Compound & Symmetry & Case & expt. & Method & Volume [Å³/atom] \\
\hline
AuSbSe$_3$ & C2/m & - & - & r²SCAN+rVV10 & 26.9 \\
Zr$_5$AuSb$_3$ (zirconium gold antimonide) & P6$_3$/mcm & - & - & r2SCAN & 21.5 \\
Ti$_3$CTe & Cmcm & - & - & r2SCAN & 15.3 \\
Ce$_3$Si$_2$S$_8$I & C2/c & - & volume = 24.08 Å³/atom (diffraction) & r2SCAN & 24.5 \\
Mg$_3$ZnO$_4$ (magnesium zinc oxide) & Pm$\bar{3}$m & - & - & N12 & 9.2 \\
YLaPo$_2$ & P4/mmm & - & - & r²SCAN-L & 34.2 \\
TlAl7Cr7GeSb8O48 & C2 & - & - & r²SCAN+U & 10.2 \\
NbV$_3$W$_2$ intermetallic & Cmmm & - & - & r2SCAN & 14.8 \\
chromium diantimonide & Pnnm & - & volume = 22.59 Å³/atom (diffraction) & revPBE & 23.6 \\
dialuminum tritelluride & I4$_1$md & +2.4% axial strain in the [110] direction & - & r2SCAN & 36.1 \\
La$_8$Ag$_2$C (lanthanum silver carbide) & C2/m & - & - & r2SCAN & 31.8 \\
CeNiRhAs$_2$ (cerium nickel rhodium arsenide) & P4/nmm & - & - & r2SCAN & 17.6 \\